First-principles data

## Cs3Nb2Cl9 (cesium niobium chloride) (P63/mmc, #194)
r2SCAN+rVV10 results
energy separation to the next valence band of the same spin: 0.00 eV

## ZnO (zinc(II) oxide), point defect Mn_i
r2SCAN with HSE06 band edges results
remark: further charges may be stable
zero-phonon line for electron capture in charge state +3: 1.95 eV
relaxation energy E_rel (electron capture, initial charge +3): 1.09 eV
average phonon energy ⟨ħω⟩ for electron trapping at a defect of charge +3: 52 meV
lower-bound estimate of the Huang–Rhys parameter S for electron trapping in charge state +3: 20.9

## Rh2O3(II)-type iron(III) oxide, point defect Co_Fe, 1 in every 16 substituted
DFT (r2SCAN) results
unit cell dimension a: 7.437 Å
unit-cell edge length b: 5.080 Å
length of lattice vector c: 5.233 Å
average nearest-neighbor distance at the 6-coordinate dopant site: 1.942 Å
per-atom volume change ΔV/V0: -1.375 %

## LaCe3Ti4O12 (lanthanum cerium titanium oxide) (Pm, #6)
r2SCAN+U results
mean atomic volume: 12.5 Å3/atom

## C13H12N2O2 (Cc, #9)
r2SCAN+rVV10 results
2p orbital population per C atom (occupied states): 2.7
VBM-referenced center of mass of the occupied C 2p partial DOS: -5.19 eV
1s orbital population per H atom (occupied states): 0.7
VBM-referenced center of mass of the occupied H 1s partial DOS: -5.96 eV
2p orbital population per O atom (occupied states): 4.6
VBM-referenced center of mass of the occupied O 2p partial DOS: -4.21 eV

## Ni-Pt-Sn compound Ni4PtSn (P6/mmm, #191)
DFT (r2SCAN) results
spectral reflectance R(λ) at 450 nm: 59 %
spectral reflectance R(λ) at 550 nm: 59 %
spectral reflectance R(λ) at 633 nm: 61 %
spectral reflectance R(λ) at 650 nm: 61 %

## Sc-Ru-Zn compound Sc3Ru2Zn (P4/mmm, #123)
DFT (r2SCAN) results
incompressibility: 116 GPa

## Y-Rh-Ga compound Y2RhGa3 (P63/mmc, #194)
DFT (r2SCAN) results
ε1 at 633 nm: 6.1
imaginary permittivity ε″ at 633 nm: 23

## Ba-Cu-In compound BaCuIn4 (Cmcm, #63)
DFT (r2SCAN) results
unscreened Drude plasma energy: 4.65 eV
lowest principal unscreened plasma frequency: 4.23 eV
lowest plasmon energy ħω_pl: 10.97 eV
LSPR quality factor −ε′/ε″ (λ = 633 nm): 0.86
solar energy absorption of an opaque layer: 28 %
T_vis of a 10 nm film: 22 %

## ZrPt5As (zirconium platinum arsenide) (P4/mmm, #123)
DFT (r2SCAN) results
minimum Pt–As interatomic distance: 2.56 Å
NN Pt–Pt separation: 2.84 Å
minimum Zr–Pt interatomic distance: 2.84 Å

## CaMgMnF6 (P-31c), (10-11) surface, ending in F (out of MgF) over F, Mn and MgF, from the bulk band edges
r2SCAN+U results
surface ionization energy: 6.91 eV

## PrRhO3 (praseodymium rhodium oxide) (Pnma, #62)
DFT (r2SCAN) results
remark: 4f levels left out
bandgap pressure coefficient αP: 7.4 meV/GPa
computed dE_g/d ln V: -1.45 eV
computed dE_g^dir/d ln V: -1.47 eV
bulk modulus: 197 GPa

## I-4 Cu2ZnSnSe4 (100)/R-3m SrCN2 (01-12) heterojunction
r2SCAN+rVV10 with HSE06 band edges results
valence band offset of the film with respect to the substrate: -0.36 eV
conduction band offset of the film with respect to the substrate: -4.00 eV

## ThIBr (P21/m, #11)
r2SCAN+rVV10 results
EFG asymmetry (Th): 0.03
EFG asymmetry (I): 0.10

## Li2TaNbO6 (lithium tantalum niobium oxide) (R3, #146)
GW (G0W0 from r2SCAN) results
computed minimum direct band gap: 5.55 eV
renormalisation factor Z at the valence-band maximum: 0.75
quasiparticle residue at the bottom of the conduction band: 0.79
computed band gap including spin-orbit coupling: 5.42 eV
computed Eg^dir (with SOC): 5.50 eV

## Cu2HgSiTe3Se (Cm, #8), small electron polaron
r2SCAN+rVV10 results
remark: no self-trapped carrier was found
self-trapping energy: 0.00 eV

## alpha-cesium chloride (Pm-3m, #221)
PBE+D3 results
isotropic shear modulus: 9.78 GPa
E (polycrystalline average): 24.6 GPa
polycrystalline Poisson's ratio ν: 0.258
stiffness matrix element C11: 35.4 GPa
stiffness matrix element C12: 7.7 GPa
stiffness matrix element C13: 7.7 GPa
experimental value: shear modulus = 10.1 GPa, Young's modulus = 25 GPa (cubic, polycrystal, 293 K), Poisson's ratio = 0.264 (isotropic value compiled from measured elastic data), C11 = 37 GPa (CsCl type, 298 K), C12 = 8.82 GPa (CsCl type, single crystal, 298 K)

## V-Cu compound VCu2 (I4/mmm, #139)
DFT (r2SCAN) results
main component Vzz of the EFG tensor at V: 1.17 ×10²¹ V/m²
EFG asymmetry (V): 0.16
magnitude of the V quadrupole coupling constant: 1.47 MHz
highest-frequency V NQR line: 0.313 MHz
main component Vzz of the EFG tensor at Cu: -0.27 ×10²¹ V/m²
EFG asymmetry (Cu): 0.02

## Sc3MgC (scandium magnesium carbide) (P63/mmc, #194)
DFT (r2SCAN) results
absorption cross section per particle volume (C_abs/V) for a small sphere immersed in water, 400 to 700 nm: 22 μm²/μm³
absorption cross section per particle volume (C_abs/V) for a small sphere immersed in water, 700 to 1350 nm: 8.0 μm²/μm³

## BiS2 (bismuth disulfide) (C2/m, #12), point defect V_S, Wyckoff position 4i (0.42, 0, 0.47)
DD-RSH-CAM results
(0/2-) thermodynamic transition level above the valence band edge: 1.25 eV
(0/2-) thermodynamic transition level below the conduction band edge: 0.40 eV

## Mg5SiP2 (R-3m, #166)
DFT (r2SCAN) results
mean atomic volume: 20.1 Å3/atom

## Hf-Co-Ag compound Hf4CoAg (P4/mmm, #123)
PBEsol+DMFT results
max. long-lived d moment (PM state): 0.535 Bohr magnetons
highest instantaneous on-site magnetic moment of the d electrons: 1.508 Bohr magnetons
quasiparticle mass enhancement: 1.505

## K2NiF4-type SrLaCoO4 (I4mm, #107), absolute temperature 300 K
r2SCAN+U results
lattice thermal conductivity κL: 7.3 W/m·K
lattice thermal conductivity κ_pure of isotopically pure material: 7.3 W/m·K
lattice contribution to the thermal conductivity with 100 nm grains: 4.8 W/m·K
lattice thermal diffusivity αL: 2.8 mm²/s
isochoric heat capacity Cv: 2.66 MJ/(m³ K)
Cv-weighted anharmonic phonon linewidth as % of frequency: 2.3

## NbSeS (P-3m1, #164), 4/4 SL
OFR2 results
density of electronic states g(E) within roughly 0.4 eV on either side of the Fermi level: 0.550 states/eV per atom